Calculated properties

AlHgInSe$_4$ (I-4) by r²SCAN+rVV10 => energy above hull 2 meV/atom, cohesive energy 3.26 eV/atom, density 5.71 g/cm³, formation energy with spin-orbit coupling -0.696 eV/atom
beta-AgI by optB86b-vdW => bulk modulus 30 GPa [experiment: bulk modulus 24 GPa (295 K)]
BaIrLa (P3m1) by r2SCAN => lowest optical phonon at the zone centre (negative if imaginary) 65.97 cm⁻¹, resistivity from phonons at 300 K (in the basal plane) 31.43 μΩ cm, resistivity from phonons at 300 K (along c) 50.66 μΩ cm, electron-phonon coupling constant λ 0.223, electrons' mean free path at 300 K 10.34 nm
In2AlMoO6 (R3), at 300 K by r²SCAN+U => frequency below which heat is carried in 100 nm grains (50%) 88 cm-1, frequency below which heat is carried in 100 nm grains (90%) 170 cm-1
F$_5$OV$_2$ (P1) by HSE06 => theoretical least direct gap 2.70 eV
AsCdGaS (R3m) by r2SCAN => percent change of axes for 1 percent of volume (a) 0.36, percent change of axes for 1 percent of volume (c) 0.28
AgCu$_3$Ru$_2$ (Amm2) by PBEsol => bulk modulus 199 GPa
MoSSe$_3$Te$_2$W$_2$ (P1), P1 configuration, 46% heteroatomic pairs by HSE06+D3 => density 8.520 g/cm³, mean distance to the nearest neighbour 2.506 Å, lattice constant a 6.638 Å, lattice constant b 6.983 Å, lattice constant c 8.768 Å
ZnSn2O5 (Cmcm) by r2SCAN => energy above hull 85 meV/atom, cohesive energy 4.50 eV/atom, density 6.08 g/cm³, formation energy with spin-orbit coupling -1.720 eV/atom
Pb$_5$SnTe$_6$ (C2/m), under biaxial strain of +0.75% in the (100) plane by r2SCAN => volume 34.7 Å³ per atom
Ca$_2$MgO$_3$ (P-3m1), $\mathrm{V_{O}}$ by r²SCAN, against HSE06's band edges => O vacancy's donor level below the conduction-band bottom 1.76 eV, defect's deepest level, from the nearer band edge 2.54 eV
In$_2$Mg$_2$Zn (Amm2) by r2SCAN => volume 21.4 Å³ per atom